formula & space group & system & functional & result & lab value \\
\hline
C22H4F10N4O2 & P-1 & - & HSE06 hybrid DFT & calculated least direct gap 3.35 eV; calculated band gap with spin-orbit coupling 3.08 eV & - \\
chalcopyrite LiGaTe2 & I-42d & - & HSEsol & calculated least direct gap 2.64 eV & band gap = 2.41 eV (chalcopyrite, single crystal, 298 K) \\
CsZnF4 & C2/c & - & HSE06 hybrid DFT & calculated least direct gap 1.85 eV & - \\
Ca4MgAl2Si3O14 & No. 1 & - & HSE06 hybrid DFT & calculated least direct gap 6.37 eV & - \\
C4N6 & No. 64 & - & HSE06 hybrid DFT & calculated least direct gap 3.23 eV; density 1.20 g/cm³; energy above competing phases 735 meV/atom & - \\
Na3HI2 & C2/c & - & HSE06 hybrid DFT & calculated least direct gap 5.20 eV; calculated band gap with spin-orbit coupling 4.99 eV & - \\
TlTa(PO4)2 & No. 12 & - & HSE06 hybrid DFT & calculated least direct gap 4.67 eV; calculated band gap with spin-orbit coupling 4.53 eV; calculated least direct gap with spin-orbit coupling 4.62 eV & - \\
Am3CmZr4O14 & No. 166 & - & HSE06 hybrid DFT & calculated least direct gap 3.12 eV & - \\
CuBe2AlTe4 & No. 31 & - & HSE06+D3 & calculated least direct gap 2.51 eV; calculated band gap with spin-orbit coupling 1.93 eV; density 5.42 g/cm³; energy above competing phases 22 meV/atom & - \\
Zn2MnCl6 & No. 15 & - & HSE06 hybrid DFT & calculated least direct gap 4.95 eV & - \\
sodium zirconium chloride (Na2ZrCl6) & No. 148 & - & HSE06 hybrid DFT & calculated least direct gap 4.95 eV; calculated band gap with spin-orbit coupling 4.90 eV & - \\
Lu2V2O7 & No. 12 & - & HSE06 hybrid DFT & calculated least direct gap 1.38 eV; calculated band gap with spin-orbit coupling 1.17 eV & - \\
La2MnZrS6 & P21/c & - & HSE06 hybrid DFT & calculated least direct gap 2.45 eV & - \\
TlBaSCl & No. 160 & - & HSE06 hybrid DFT & calculated least direct gap 3.44 eV; calculated band gap with spin-orbit coupling 3.30 eV; calculated least direct gap with spin-orbit coupling 3.30 eV & - \\
Sr2SnO4 & Imma & - & HSE06 hybrid DFT & calculated least direct gap 3.53 eV & Sr2SnO4 (Cmce): optical gap = 4.6 eV (roughly, at an unstated temperature, by optical absorption) \\
Ba3RhO5 & P4/mbm & - & HSE06 hybrid DFT & calculated least direct gap 1.21 eV & - \\
zinc-blende GaP & F-43m & on the r2SCAN structure & B3LYP & calculated least direct gap 2.99 eV & smallest direct gap = 2.78 eV (zincblende, 300 K, at zone centre) \\
Cs3Re2NCl10 & No. 139 & - & HSE06 hybrid DFT & calculated least direct gap 2.18 eV & - \\
Ca5Al6V4O24 & C2 & - & HSE06 hybrid DFT & calculated least direct gap 4.68 eV; density 3.25 g/cm³; energy above competing phases 99 meV/atom & - \\
CaInVF6 & No. 149 & - & HSE06 hybrid DFT & calculated least direct gap 3.24 eV & - \\
CsAsCl6 & No. 15 & - & HSE06 hybrid DFT & calculated least direct gap 2.57 eV; calculated band gap with spin-orbit coupling 2.56 eV & - \\
Sr4SBr6 & No. 137 & - & r²SCAN+rVV10 & calculated least direct gap 4.38 eV & - \\
BeGe4O9 & No. 6 & - & HSE06 hybrid DFT & calculated least direct gap 4.18 eV; calculated band gap with spin-orbit coupling 4.18 eV; density 5.73 g/cm³; energy above competing phases 26 meV/atom & - \\
strontium selenate (SrSeO4) & No. 88 & - & HSE06 hybrid DFT & calculated least direct gap 5.95 eV; calculated band gap with spin-orbit coupling 5.87 eV & - \\